Formula, Symmetry, System, expt., Method, Remark, Computed band gap [eV]
NiNbB, "Cmcm, orthorhombic", -, -, HSE06, -, 0.00
PdIBr, "Pc, monoclinic", -, -, r2SCAN+rVV10, -, 0.31
GaIn₂Lu, "P4/mmm, tetragonal", -, -, PBE+D3(BJ), -, 0.00
KSb₄F₁₃, "I4/m, tetragonal", -, -, HSE06, -, 6.05
Cd₂Hg₂YCs, "P3̄m1, trigonal", -, -, r2SCAN, -, 0.00
TiMgBa₃SiO₈, "Cm, monoclinic", -, -, r2SCANh, -, 6.07
Si₂B₃ON₅, "Cm, monoclinic", spin-paired calculation, -, r2SCAN, -, 4.44
antifluorite rubidium sulfide, -, "(001) in-plane biaxial strain of +1.6%, no out-of-plane cell relaxation", -, PBE+D3(BJ), -, 1.99
Ni3Si, Pm-3m, at 1.5 GPa, "Ni3Si (Pm-3m) at ambient pressure: band gap 0 eV (metallic, no gap)", AM05, -, 0.00
Mn2Te3, R-3c, +0.8% biaxial strain in the (0001) plane, -, WC, -, 0.00
Ta5WSe3, Pmmn, -, -, r2SCAN+rVV10, -, 0.00
InMg₃Sm₂, "R3̄m, rhombohedral", -, -, r2SCAN, 4f levels left out, 0.00
YCaNaH₆, "P6̄, hexagonal", -, -, r2SCANh, -, 4.25
rock salt sodium iodide, -, -, band gap 5.8 eV, LDA, -, 3.60
Al₂InP₂As, "I4̄m2, tetragonal", lattice fixed to that of GaAl₂P₂As, -, revPBE, -, 1.45
CaCd2P2, P-3m1, -, "band gap 1.58 eV (powder, photoluminescence)", BEEF-vdW, -, 0.90
ZnRb₆Te₄, "P6₃mc, hexagonal", -, -, an optimally tuned hybrid with spin-orbit coupling, -, 3.05
AuNa₂KO₂, "Pnnm, orthorhombic", -, -, HSE06, -, 3.57
NaHTe, "R3m, rhombohedral", -, -, DD-RSH-CAM with spin-orbit coupling, -, 3.24
rock salt sodium fluoride, -, under an applied pressure of 3 GPa, NaF (Fm-3m) at ambient pressure: band gap 11.5 eV (approximate), LDA, -, 6.28
AlGa₂N₃, "I4̄m2, tetragonal", -, "AlGa2N3 (alloy, P63mc): band gap 4.09 eV (film, photoluminescence peak)", PBE, -, 2.25
Cu5Fe2Cr3O10, C2/m, -, -, HSE06, -, 2.01
RuCoNiGe6, P3m1, on the lattice of RuCoNiSi6, -, PBE, -, 0.00
SnHf₂Sr₃O₉, "P4/mmm, tetragonal", -, -, AM05, -, 2.88
SiSeS, I212121, -, -, HSE06, -, 3.52
Al, Fm-3m, "+1.6% biaxial strain in the (111) plane, other dimensions held", "unstrained Al (Fm-3m): band gap 0 eV (a metal, no gap)", AM05, -, 0.00
TiAgRu2, I-4m2, -, -, PBEsol, -, 0.00
FLiBe (Li₂BeF₄), "Pnma, orthorhombic", -, -, r2SCAN0, -, 12.40
MgO, Fm-3m, "(001) surface, 6.3 Å film", "bulk MgO (rock-salt, Fm-3m): band gap 7.8 eV (approximate)", PBE+D2, -, 3.51
NbTaN₂, "Imm2, orthorhombic", -, -, PBEsol, -, 0.39
LiLaTe2, R-3m, -, -, G0W0 with spin-orbit coupling, -, 1.65
Cu₂O₂S, "I4̄, tetragonal", -, -, HSE06, -, 2.39